Simulation summary

HSE03 run on chalcopyrite BeGeN₂ finished: calculated band gap = 4.23 eV [lab value: BeGeN2 (Pmc21): band gap = 4.9 eV (powder, diffuse reflectance)]
r2SCAN meta-GGA run on Ca₄Ag₄Au₂O₉ [P3̄, trigonal], no spin finished: calculated band gap = 0.00 eV
AM05 run on La2TiNbGe2 [P-4m2], +1% biaxial strain in the (001) plane finished: calculated band gap = 0.00 eV
r2SCAN meta-GGA run on SrMgSn(PO₄)₂ [P1̄, triclinic] finished: calculated band gap = 3.97 eV
r2SCAN meta-GGA run on Ca2Ge3O8 [R-3m] finished: calculated band gap = 3.37 eV
HSE06 hybrid DFT run on KTl₂In₃Br₆ [C2/m, monoclinic] finished: calculated band gap = 2.38 eV
r2SCAN meta-GGA run on Hf₂ZrNiRh₂Al₃ [Amm2, orthorhombic] finished: calculated band gap = 0.00 eV
HSE06 hybrid DFT run on GaAl3P2Bi2 [R3m], -0.75% biaxial strain in the (0001) plane finished: calculated band gap = 0.00 eV
rSCAN run on BeHgSn₂As₄ [I4̄2m, tetragonal] (remark: doubtful: the gap is so narrow that the bands may be crossed or inverted) finished: calculated band gap = 0.08 eV
r²SCAN+U run on Li₃MgNi₃RuO₈ [P2, monoclinic] finished: calculated band gap = 0.93 eV
WC run on Ni₄Cu₃Zn [I4/mmm, tetragonal], -0.8% biaxial strain in the (100) plane finished: calculated band gap = 0.00 eV
HSE06 hybrid DFT run on Pd(AsF₆)Br [P1, triclinic] finished: calculated band gap = 1.40 eV
HSE06+D3 run on HgAlSCl [P3m1, trigonal] finished: calculated band gap = 1.97 eV
GW (G₀W₀@HSE06) run on KCaCoH₆ [F4̄3m, cubic] finished: calculated band gap = 4.50 eV
HSE06 hybrid DFT run on Sr₃GdRhO₆ [R3̄c, rhombohedral] finished: calculated band gap = 3.90 eV
DFT (PBEsol) run on Hf₂S [P6₃/mmc, hexagonal] finished: calculated band gap = 0.00 eV
HSE06 hybrid DFT run on AgTa(AsO₄)₂ [P3̄m1, trigonal] finished: calculated band gap = 4.57 eV
DD-PBE0 run on RbLiWO4 [I-4] finished: calculated band gap = 8.72 eV
HSE06@PBE run on MgZn₂O₃ [I4̄m2, tetragonal], +2% biaxial strain in the (110) plane, other dimensions held finished: calculated band gap = 3.08 eV [lab value: MgZn2O3 (alloy, P63mc): band gap = 3.99 eV (film, optical transmission)]
r2SCAN meta-GGA run on CaPd₇Te₂ [I4/mmm, tetragonal] finished: calculated band gap = 0.00 eV
HSE06 hybrid DFT run on Rb₂TiSe₂S [P1̄, triclinic] finished: calculated band gap = 2.20 eV
HSE06 hybrid DFT run on C₉H₈Cl₂O [P2₁/c, monoclinic] finished: calculated band gap = 3.75 eV
HSE06+D3(BJ) run on HfZr₂PtTe₈ [P2/m, monoclinic] finished: calculated band gap = 0.00 eV
HSEsol run on La₅Sc₃Sb₈ [R3̄m, rhombohedral] finished: calculated band gap = 0.00 eV
rMS-RPBEl run on NbRuNiAl [F4̄3m, cubic] finished: calculated band gap = 0.00 eV
r2SCAN meta-GGA run on MnTiF₆ [P1̄, triclinic], -3% biaxial strain in the (010) plane finished: calculated band gap = 1.73 eV
r2SCAN meta-GGA run on Cs₂InGaO₄ [I4̄, tetragonal] finished: calculated band gap = 3.04 eV
r2SCAN meta-GGA run on LaZn₃Ga₃ [P2₁/m, monoclinic] finished: calculated band gap = 0.00 eV
HSE06 hybrid DFT run on Er₄(Te₄O₁₀)(SO₄)₄ [P1̄, triclinic] (remark: 4f levels left out) finished: calculated band gap = 5.17 eV
HSE06 hybrid DFT run on GaSnSe₂ [I4/mcm, tetragonal] finished: calculated band gap = 0.00 eV
HSE06 hybrid DFT run on WRuCu₂ [I4/mmm, tetragonal] finished: calculated band gap = 0.00 eV
TASK run on (112̄0)-oriented WMoCr surface [P3m1, trigonal], 8.6 Å film finished: calculated band gap = 0.00 eV